{"formula": "HfNF", "sg": "R-3m", "xc": "HSE06", "calculated smallest direct band-gap energy Eg,dir [eV]": 3.64}
{"formula": "Ti2NbAu", "sg": "Fm-3m", "xc": "r2SCAN", "theoretical density [g/cm^3]": 9.68, "cohesive energy [eV/atom]": 5.04, "electronic DOS g(EF) [per eV per atom]": 0.48}
{"formula": "rock-salt BaS", "sg": "Fm-3m", "case": "+1% biaxial strain in the (001) plane", "xc": "GLLB-SC", "remark": "doubtful", "electron effective mass [m0]": 0.46}
{"formula": "NaLiCrO3", "sg": "Cc", "xc": "r2SCAN+U", "theoretical density [g/cm^3]": 3.17}
{"formula": "Sn4As3", "sg": "R-3m", "xc": "phonons alone in r2SCAN, at 300 K", "mean free path of conduction electrons at 300 K with the r2SCAN meta-GGA [nm]": 8.6}
{"formula": "CuAuI2", "sg": "Cccm", "xc": "r2SCAN+rVV10", "theoretical density [g/cm^3]": 6.32, "energy relative to competing phases [meV atom⁻¹]": 162, "cohesive energy [eV/atom]": 2.69}
{"formula": "Sr(PF6)Cl", "sg": "P4/nmm", "xc": "HSE06", "calculated energy gap [eV]": 7.47}
{"formula": "CuCrSnSe4", "sg": "Imma", "xc": "r2SCAN", "theoretical density [g/cm^3]": 5.91, "energy relative to competing phases [meV atom⁻¹]": -19, "cohesive energy [eV/atom]": 3.54, "experiment": "CuCrSnSe4 (cubic, Fd-3m): density = 6.01 g/cm³ (X-ray density from lattice parameter)"}
{"formula": "CaSiN2", "sg": "Pbca", "xc": "r2SCAN", "high-frequency dielectric constant": 4.63, "lowest optical phonon frequency [cm^-1]": 56, "highest phonon frequency at Γ with the non-analytical term correction [cm^-1]": 1033, "reciprocal effective permittivity for polarons (1/ε∞ − 1/ε0)": 0.149}
{"formula": "half-Heusler ScNiSb", "case": "+1% isotropic strain within the (111) plane", "xc": "LDA", "E_strained − E_unstrained [meV atom⁻¹]": 2.458, "average in-plane normal stress (+ tensile, − compressive) [GPa]": 2.279}
{"formula": "HfZr2VN4", "sg": "Pmm2", "case": "alternating spin-up and spin-down (001) planes", "xc": "PBE", "volume per atom [Å^3/atom]": 11.4}
{"formula": "boron nitride (BN)", "sg": "P-6m2", "case": "(0001) plane strained biaxially by +3%, remaining dimensions unchanged", "xc": "LDA", "calculated energy gap [eV]": 4.04, "experiment": "unstrained BN (P-6m2): optical gap = 6.04 eV (deep-UV cryogenic micro-photoluminescence of the exciton)"}
{"formula": "dimanganese nitride (Mn2N)", "sg": "P4/nmm", "xc": "PBE", "theoretical density [g/cm^3]": 6.92, "energy relative to competing phases [meV atom⁻¹]": 56, "cohesive energy [eV/atom]": 4.58, "electronic DOS g(EF) [per eV per atom]": 0.64, "experiment": "Mn2N (phase not stated): density = 6.51 g/cm³ (X-ray)"}
{"formula": "Sr3Sc2O5Cl2", "sg": "I4/mmm", "xc": "r2SCAN+rVV10", "electron effective mass [m0]": 0.84}
{"formula": "TmAu3", "sg": "Pmmn", "xc": "PBE", "remark": "4f moments left out", "total magnetic moment per atom [μB per atom]": 0.00}
{"formula": "Cs3AuI2", "sg": "I4/mmm", "xc": "G0W0@r2SCAN (with r2SCAN's spin-orbit coupling added)", "calculated min. direct gap (G0W0, incl. SOC) [eV]": 5.06, "calculated difference between the direct and fundamental band gaps (G0W0+SOC) [eV]": 0.00}